Calculated properties

Compound; Symmetry; Case; Method; Remark; Result; observed
NbVWRu; F-43m; -; DFT (r2SCAN); -; "4d-projected electron count per Nb site in the occupied bands 4.2; occupied Nb 4d band center relative to the Fermi level -3.18 eV; 3d-projected electron count per V site in the occupied bands 3.8; occupied V 3d band center relative to the Fermi level -2.35 eV; 5d-projected electron count per W site in the occupied bands 5.1; occupied W 5d band center relative to the Fermi level -2.58 eV"; -
NdCuS2; P21/c; small hole polaron; DFT (r2SCAN); no self-trapped carrier was found; energy gain upon self-trapping 0.00 eV; -
HfZr3Br8; R3m; -; v2-sregTM; -; electron effective mass m* 0.60 mₑ; -
Sn3Tl on Al2O3; -; -; DFT (r2SCAN); a learned potential made the glass; "vacuum work function of the electrode cleaved from the insulator 3.883 eV; work of separation with slabs frozen at the interface geometry 0.463 J/m2"; -
CsAc(SeO3)2; C2/c; -; DFT (r2SCAN); -; "EFG tensor eigenvalue Vzz for Cs -8.24 ×10²¹ V/m²; EFG asymmetry (Cs) 0.17; unsigned quadrupole coupling constant (QCC) of Cs 0.683 MHz; position of the highest-frequency peak in the cesium NQR spectrum 0.146 MHz; EFG tensor eigenvalue Vzz for Ac 16.6 ×10²¹ V/m²; EFG asymmetry (Ac) 0.90"; -
Y6Ru5In; Cmmm; -; DFT (r2SCAN); -; "imaginary dielectric function ε2 (interband only) at 3 eV 13; imaginary dielectric function ε2 (interband only) at 5 eV 8.8"; -
SrNbNO2; Ima2; -; DFT (r2SCAN); -; minimum optical phonon frequency ω_min at the Γ point (imaginary modes negative) -81.76 cm⁻¹; -
Rb2AgBiF6; P21/c; -; DFT (r2SCAN); -; "EFG tensor eigenvalue Vzz for Bi 2.03 ×10²¹ V/m²; EFG asymmetry (Bi) 0.35; unsigned quadrupole coupling constant (QCC) of Bi 20.7 MHz; position of the highest-frequency peak in the bismuth NQR spectrum 3.41 MHz"; -
TlPbGeTe3; P21/m; -; r2SCAN+rVV10; -; "shortest Ge–Te bond length 2.64 Å; shortest Pb–Te bond length 3.05 Å; shortest Tl–Te bond length 3.35 Å"; -
BaCuSF; P4/nmm; (101) facet, top layer S, then CuF, from the bulk band edges; hybrid DFT (HSE06); -; surface electron affinity χ 1.63 eV; -
Ti3Cu2Al; P4/mmm; point defect Ag(Cu), site fraction 1/8; OFR2; doubtful: it includes the strain energy of another functional's geometry; energy of substitution 0.48 eV; -
La5IrAu2; Pbam; -; DFT (r2SCAN); -; "5d-projected electron count per Au site in the occupied bands 9.5; occupied Au 5d band center relative to the Fermi level -4.94 eV"; -
LaEuSe2; R-3m; -; r2SCAN+rVV10; -; "shortest Eu–Se bond length 3.02 Å; shortest La–Se bond length 3.05 Å"; -
Föppl-structure LiO; -; +1.5% [1-100] uniaxial strain, lateral dimensions fixed; DFT (PBEsol); -; calculated smallest valence-to-conduction band gap at the same k-point 2.139 eV; unstrained LiO (P63/mmc): optical gap = 3.0 eV (powder, 295 K, UV/Vis diffuse reflectance)
4H-SiC; -; -; hybrid DFT (HSE06); -; "calculated direct gap Eg^dir 4.38 eV; theoretical density 3.24 g/cm3; energy relative to competing phases -276 meV per atom"; "density = 3.21 g/cm³ (4-layer polytype, ceramic, sintered, mixed 4H/6H, powder with 0.6 wt% O); SiC (cubic, F-43m): smallest direct gap = 6.0 eV (300 K)"
KTlNbCl6; P-31c; -; r2SCAN+rVV10; -; "energy above hull (E_hull) 65 meV per atom; atomisation energy per atom 3.65 eV per atom; theoretical density 3.35 g/cm3; E_form (SOC) -1.642 eV per atom"; -
LiRh2Si2; P4/mbm; -; r2SCAN with spin–orbit coupling; The undoped crystal's own electrons and holes change the coefficient by 10 μV/K or more up to 10²¹ per cm³ at 300 K, up to 10²¹ at 600 K and up to 10²¹ at 900 K, and the second set's often at heavier doping and lower temperature too. Those values hang on the overlap, and on giving electrons and holes the same relaxation time. HSE06 gives these bands no gap; "electrical conductivity per relaxation time σ/τ of the undoped material at 300 K 360 ×10¹⁸ per Ω m s; electrical conductivity per relaxation time σ/τ of the undoped material at 600 K 370 ×10¹⁸ per Ω m s; electrical conductivity per relaxation time σ/τ of the undoped material at 900 K 370 ×10¹⁸ per Ω m s"; -
Cr(SeO3)F; P-1; at 600 K; r2SCAN+U; -; "median mean free path Λ of thermal energy carriers 22 nm; median vg (heat carriers) 3.1 km s⁻¹; median τph (heat carriers) 6.0 ps"; -
Fm-3m Rh(111) on P63/mmc Re(0001); -; -; r2SCAN+rVV10; -; "work of separation 6.43 J/m2; shortest distance across the interface 2.65 Å; CPD 0.0605 eV"; -
Mg5Au2Ga5; C2/m; -; DFT (r2SCAN); -; "imaginary dielectric function ε2 (interband only) at 0.5 eV 94; imaginary dielectric function ε2 (interband only) at 0.75 eV 55; imaginary dielectric function ε2 (interband only) at 1 eV 37; imaginary dielectric function ε2 (interband only) at 1.25 eV 29; imaginary dielectric function ε2 (interband only) at 1.5 eV 27; imaginary dielectric function ε2 (interband only) at 2 eV 25"; -
Ba2YbReO6; Fm-3m; -; DFT (r2SCAN); -; N(EF) 0.52 per eV per atom; -
Nb2V3Cr; R-3m; -; DFT (r2SCAN); -; "unscreened Drude plasma frequency ħω_p 3.15 eV; minimum unscreened ħω_p over polarizations 2.93 eV; first (lowest) plasmon energy 10.22 eV; solar absorptance αs (opaque) 38 %; luminous transmittance of a 10 nm thick film 11 %; width of the energy range where the principal components of Re ε differ in sign 0.00 eV"; -
BaSrCu2O3; P-1; -; optB88-vdW; doubtful: it includes the strain energy of another functional's geometry; enthalpy of formation -1.95 eV per atom; -
K2Ti4O9; C2/m; -; DFT (r2SCAN); -; "shear modulus 37.9 GPa; Young's modulus E 97.9 GPa; Poisson's ratio (μ) 0.29; theoretical density 3.44 g/cm3; bulk modulus B 68.8 GPa; universal anisotropy 2.4"; -
NbOCl2Br; C2/m; -; r2SCAN-L; doubtful; mh* (harmonic average over directions) 3.534 mₑ; -
BaGeS2O8; R-3m; -; MACE-MPA-0 (machine-learned potential); -; minimum optical phonon frequency ω_min at the Γ point (imaginary modes negative) -55.73 cm⁻¹; -
(NH4)2Mg(SO4)2·6H2O; P21/c; -; r2SCAN+rVV10; -; "unsigned quadrupole coupling constant (QCC) of Mg 3.47 MHz; position of the highest-frequency peak in the magnesium NQR spectrum 0.984 MHz; EFG tensor eigenvalue Vzz for S -0.65 ×10²¹ V/m²; EFG asymmetry (S) 0.58; unsigned quadrupole coupling constant (QCC) of S 1.09 MHz; position of the highest-frequency peak in the sulfur NQR spectrum 0.576 MHz"; -
Na3BN2; P21/c; evaluated at temperature T = 300 K; DFT (r2SCAN); -; "frequency ω at which the normalized cumulative κL of 100 nm grains reaches 50% 74 cm⁻¹; frequency ω at which the normalized cumulative κL of 100 nm grains reaches 90% 203 cm⁻¹"; -
SrTi(PO4)2; C2/c; (100) facet, top layer a half layer of Sr, then O, from the bulk band edges; DFT (r2SCAN); -; surface electron affinity χ 1.65 eV; -
Li3CdSi; Cmcm; -; DFT (r2SCAN); -; "imaginary dielectric function ε2 (interband only) at 3 eV 19; imaginary dielectric function ε2 (interband only) at 5 eV 5.9"; -
SnSe; I4/m; (001) biaxial strain, ε = +1.6%; DFT (PBEsol); -; electron effective mass m* 0.45 mₑ; -
MnRuSi2; P21; -; DFT (PBEsol); -; enthalpy of formation -0.61 eV per atom; -